Simulation summary

| compound | space group | case | functional | remark | result | measured |
|---|---|---|---|---|---|---|
| rhombohedral La3YO6 (lanthanum yttrium oxide) | R-3, No. 148 | interstitial yttrium (Y_i) | r²SCAN with HSE06 band edges | further charges may be stable | zero phonon line (hole capture at charge +2) 3.99 eV; relaxation energy (hole capture at charge +2) 0.91 eV; mean phonon energy (hole capture at charge +2) 43 meV; lower bound on the Huang Rhys factor (hole capture at charge +2) 21.0; classical barrier to nonradiative capture (hole capture at charge +2) 2.62 eV; emission peak if radiative (hole capture at charge +2) 3.08 eV | - |
| cubic intermetallic TiAuNiAl | F-43m, No. 216 | - | GGA-PBEsol | - | lowest optical phonon at the zone centre (negative if imaginary) 57.85 cm⁻¹ | - |
| orthorhombic intermetallic Nb3RuPt2 | Pmma, No. 51 | - | r²SCAN | - | electrons per atom (filled shells, Nb 4d) 4.2; band centre from the Fermi level (filled shells, Nb 4d) -2.51 eV; electrons per atom (filled shells, Ru 4d) 7.2; band centre from the Fermi level (filled shells, Ru 4d) -2.50 eV; electrons per atom (filled shells, Pt 5d) 8.8; band centre from the Fermi level (filled shells, Pt 5d) -4.13 eV | - |
| dolomite-type BaSn(BO3)2 | - | - | r²SCAN | - | energy above hull 0.0 meV/atom; cohesive energy 6.08 eV/atom; density 4.80 g/cm³; formation energy with spin-orbit coupling -2.607 eV/atom | - |
| tetragonal CaMg2MnS4 (calcium magnesium manganese sulfide) | I4/mmm, No. 139 | - | r²SCAN + SOC | - | magnetic anisotropy constant 0.039 MJ/m³; magnetic anisotropy energy 0.037 meV per magnetic atom | - |
| Sr2LaTaO6 | R-3 | - | r²SCAN | without LO-TO splitting | highest zone-center phonon 777 cm-1 | - |
| orthorhombic C7H4FeN2O6 | Pna21, No. 33 | - | r²SCAN+rVV10 shifted to the HSE06 gap | - | refractive index at 589 nm (along a) 1.62; refractive index at 589 nm (along b) 1.49; refractive index at 589 nm (along c) 1.76 | - |
| tetragonal As2 Cs1 Mg4 Sb1 | P4/mmm, No. 123 | - | r²SCAN+rVV10 | - | mean Bader basin volume (Cs) 40.7 Å³; mean Bader basin volume (Mg) 7.3 Å³; mean Bader basin volume (Sb) 54.4 Å³; mean Bader basin volume (As) 51.3 Å³ | - |
| orthorhombic lithium metagermanate (Li2GeO3) | Cmc21, No. 36 | - | GGA-PBEsol | - | volume 11 Å³/atom | volume = 10.66 Å³/atom (diffraction) |
| tetragonal Ge2 O8 Ta1 Y1 | I-4m2, No. 119 | - | MACE-MPA-0 (machine-learned potential) | - | lowest optical phonon at the zone centre (negative if imaginary) 98.07 cm⁻¹ | - |
| BaSr2Zn | P4mm | - | r²SCAN | - | cohesive energy 1.86 eV/atom; density 3.54 g/cm³ | - |
| trigonal tin ditelluride (SnTe2) | P-3m1, No. 164 | - | r²SCAN+rVV10 | - | nearest neighbours (Sn–Te) 2.96 Å | - |